Calculated properties

PBEsol run on HfMnAg in I4mm finished: density of states within about 0.2 eV of the Fermi level = 0.840 states/eV per atom, mean Fermi velocity = 3.068 10⁵ m/s, spin polarisation near the Fermi level = -55.68 %, elastic constant C11 = 135.2 GPa, elastic constant C12 = 137.4 GPa, elastic constant C13 = 106.1 GPa
r2SCAN run on Y5Co2Cu in I4/mcm finished: states at the Fermi level per eV per atom of its element (Y 4d) = 0.96, states at the Fermi level per eV per atom of its element (Co 3d) = 0.46, states at the Fermi level per eV per atom of its element (Cu 3d) = 0.083
r2SCAN run on Ca₃NTe in Pm3̄m finished: plasma frequency = 3.59 eV, rms Fermi velocity = 6.03 ×10⁵ m/s, resistivity times mean free path = 23.4 ×10⁻¹⁶ Ω m², spin polarisation of current = 14 %
BLYP run on m-lanthanum orthovanadate finished: lattice constant a = 6.864 Å, lattice constant b = 7.424 Å, lattice constant c = 8.568 Å, cell angle β = 125.64 degrees [experiment: b = 7.276, c = 6.717 Å (monoclinic monazite, 300 K, P21/n setting, powder XRD, on the paper's own axes)]
r2SCAN run on V₉Fe₃Ga₄ in Pm finished: magnetisation = 0.068 T, spin polarisation at Fermi level = 31 %
r2SCAN run on Sr₂Cu₂CoO₂Se₂ in I4/mmm finished: energy above hull = 37 meV/atom, cohesive energy = 4.50 eV/atom, density = 6.07 g/cm³
r2SCAN+DMFT at 600 K with a fixed double counting run on Mn2Fe3Ga3 in C2/m, double counting: fixed, bands: r2scan, kelvin: 600 finished: magnetic ions' share of the states at the poorer edge of the gap by DMFT, taken as 0 if there is no gap or a wide band sets it = 0.00 %
r2SCAN run on MgNb2Ru4Sn in R-3m finished: volume = 15.5 Å³ per atom
HSE06 run on Ta₂O₅ (ditantalum pentoxide) in Pmmn, uniaxial strain ε = -3% along [010] finished: theoretical smallest direct gap = 4.668 eV [experiment: unstrained Ta2O5 (Amm2): band gap 4.0 eV (powder, diffuse reflectance)]
r2SCAN run on Sr₂Sb₂O₅ in Pnma, T = 600 K finished: median speed (heat carriers along the worst direction) = 1.6 km/s, median lifetime (heat carriers along the worst direction) = 7.7 ps
r2SCAN run on Ni₄AuN in C2/c finished: field gradient Vzz (N) = -0.77 ×10²¹ V/m², field gradient's asymmetry (N) = 0.48, quadrupole coupling size (N) = 0.379 MHz, highest NQR line (N) = 0.330 MHz
r2SCAN run on Cu2ZnGeSe2S2 in Pmn21, (120) surface finished: surface energy = 0.28 J/m²
LDA run on ZrAuCu₄ in F4̄3m, (111) in-plane biaxial strain of +1.6% finished: theoretical band gap = 0.00 eV
r2SCAN run on bromapatite (Ca₅(PO₄)₃Br) finished: hole self-trapping energy = 0.56 eV, depth of the self-trapped hole's level = 1.81 eV
HSE06 run on I4̄2d CuAlTe₂ (110) with a P4̄m2 AlInAs₂ (112) [zincblende (110)] overlayer, fit 2 (remark: not checked against measurements) finished: valence offset (film less substrate) = -0.26 eV, conduction offset (film less substrate) = -0.95 eV
r2SCAN run on Co₃PdNi₂ in P3m1, (112̄0) slab, 5.1 Å thick finished: density of states within about 0.2 eV of the Fermi level = 0.894 states/eV per atom, spin polarisation near the Fermi level = -61.26 %, largest spin moment on one atom = 2.150 μB
r2SCAN run on CaH₂P₂O₇ (calcium dihydrogen pyrophosphate) in C2/c, T = 600 K finished: isochoric heat capacity = 2.72 MJ/(m³ K)
r2SCAN+U run on SrNiF₆ in R3̄m (remark: has imaginary modes) finished: most imaginary phonon frequency = -47 cm-1, highest phonon frequency = 701 cm-1, highest longitudinal phonon frequency at gamma = 695 cm-1
PBEsol run on HgZn₃Se₂Te₂ in R3m, uniaxial strain ε = -1% along [11̄00] finished: lowest optical phonon at the zone centre (negative if imaginary) = 19.37 cm⁻¹
r2SCAN+rVV10 run on CrTi₂Se₆ in C2/m finished: electrons per atom (filled shells, Cr 3d) = 4.8, band centre from the Fermi level (filled shells, Cr 3d) = -2.03 eV, electrons per atom (filled shells, Ti 3d) = 2.7, band centre from the Fermi level (filled shells, Ti 3d) = -2.58 eV, electrons per atom (filled shells, Se 4p) = 4.4, band centre from the Fermi level (filled shells, Se 4p) = -2.59 eV
r2SCAN run on MgNH (magnesium imide) in P6/m finished: energy above hull = 6 meV/atom, cohesive energy = 3.69 eV/atom, density = 1.84 g/cm³
r2SCAN run on Sr2RhCdN in P4/mmm finished: lattice constant a = 5.468 Å, lattice constant c = 3.826 Å, density = 5.874 g/cm³, mean distance to the nearest neighbour = 2.526 Å, shortest distance from Rh to its first shell of neighbours = 1.913 Å, longest distance from Rh to its first shell of neighbours = 1.913 Å
r2SCAN run on scheelite-type potassium tetraoxotechnetate(VII) in I4₁/a, (101) slab finished: surface energy = 0.22 J/m²
r2SCAN run on Zr₂Co₂Ga in Immm finished: electrons per atom (filled shells, Ga 4p) = 2.6, band centre from the Fermi level (filled shells, Ga 4p) = -2.96 eV
SevenNet-0 (machine-learned potential) run on AlB2-type ScB2 in P6/mmm, +1.5% uniaxial strain along [0001] finished: lowest optical phonon at the zone centre (negative if imaginary) = 300.0 cm⁻¹
r2SCAN+rVV10 shifted to the HSE06 gap run on NaAgTiCl₆ in P312 finished: refractive index at 589 nm (across c) = 2.37, refractive index at 589 nm (along c) = 2.14
HSE06 with spin-orbit coupling where it matters, over all directions run on α-dimagnesium silicate finished: mean electron mass = 0.43 electron masses
r2SCAN run on CuSnSbO₆ in P4₂nm finished: largest spin moment within a sphere = 1.05 μB, best other order less best altermagnet = -53 meV per magnetic atom
HSE06 run on MgTeO₄ in P2/c, Va_O, at (x, y, z) = (0.24, 0.12, 0.59), Wyckoff 4g (remark: further charges may be stable) finished: transition level above valence band (+2/+1) = 1.00 eV, transition level below conduction band (+2/+1) = 2.62 eV, transition level above valence band (+1/0) = 1.29 eV, transition level below conduction band (+1/0) = 2.33 eV
PBEsol+DMFT run on Mg2PbMnO6 in R3, neutral O vacancy (site 2 of 2), 40-atom cell finished: largest lasting moment of a d shell in the paramagnet = 2.971 μB, largest instantaneous moment of a d shell = 3.178 μB
r2SCAN+U+rVV10 run on Cs₃Tl₃VI₈ in R3̄m finished: field gradient Vzz (V) = -0.22 ×10²¹ V/m², field gradient's asymmetry (V) = 0.00, quadrupole coupling size (V) = 0.275 MHz, highest NQR line (V) = 0.059 MHz
PET-OMat-S (machine-learned potential) run on CsCl₂ in C2/m, at the lattice parameters of CsBr₂ finished: lowest optical phonon at the zone centre (negative if imaginary) = 24.07 cm⁻¹